| Compound | Symmetry | System | Theory | Remark | Result | experiment |
|---|---|---|---|---|---|---|
| rhombohedral ScAl2Ga2N5 | R3m | - | MACE-MPA-0 (machine-learned potential) | without LO-TO splitting | highest phonon wavenumber at q = 0 (without LO–TO splitting) 759 cm⁻¹ | - |
| orthorhombic Rb3Br2Cl | Immm | - | r²SCAN+rVV10 | - | n(Rb 4p) per atom summed over filled states 6.0; centroid of the occupied Rb 4p PDOS (E_VBM = 0) -8.63 eV; n(Br 4p) per atom summed over filled states 5.8; centroid of the occupied Br 4p PDOS (E_VBM = 0) -0.34 eV; n(Cl 3p) per atom summed over filled states 5.8; centroid of the occupied Cl 3p PDOS (E_VBM = 0) -0.70 eV | - |
| FrZnH3 | P21/c | - | DFT-r2SCAN | - | average Bader charge of Fr 0.83 e; average Bader charge of Zn 0.66 e; average Bader charge of H -0.50 e | - |
| tetragonal Sr2Ca2SbAsO | I4mm | - | r²SCAN+rVV10 and r²SCAN | - | maximum TSM electromechanical coupling k² 1.6 %; highest transverse thin-film piezoelectric coefficient e31,f 0.28 C/m²; maximum piezoelectric energy-harvesting figure of merit (FOM) 0.51 GPa | - |
| monoclinic Fe3PtP8 | P2/m | - | DFT-r2SCAN | - | resistivity × MFP, worst axis 467 ×10⁻¹⁶ Ω m² | - |
| monoclinic tin(II) methylphosphonate | P2_1/c | - | r²SCAN+rVV10 | - | average volume per atom 12.3 Å3/atom | volume = 12.76 Å³/atom (293 K, diffraction) |
| tetragonal LaMg2Pd2 | I4/mmm | - | DFT-r2SCAN | - | La 5d partial density of states at the Fermi level per eV per La atom 0.82; La 4f partial density of states at the Fermi level per eV per La atom 0.087; Pd 4d partial density of states at the Fermi level per eV per Pd atom 0.12 | - |
| orthorhombic LiCa7Ge3H3 | Pnma | point defect Co_Li, Δμ at the growth limit of lowest defect ΔHf | r²SCAN with HSE06 band edges | further charges may be stable | defect formation energy at the valence band maximum (q = +1) 0.73 eV; defect formation energy at the valence band maximum (q = 0) 0.99 eV; defect formation energy at the valence band maximum (q = -1) 2.10 eV; defect formation energy at the valence band maximum (q = -2) 3.48 eV | - |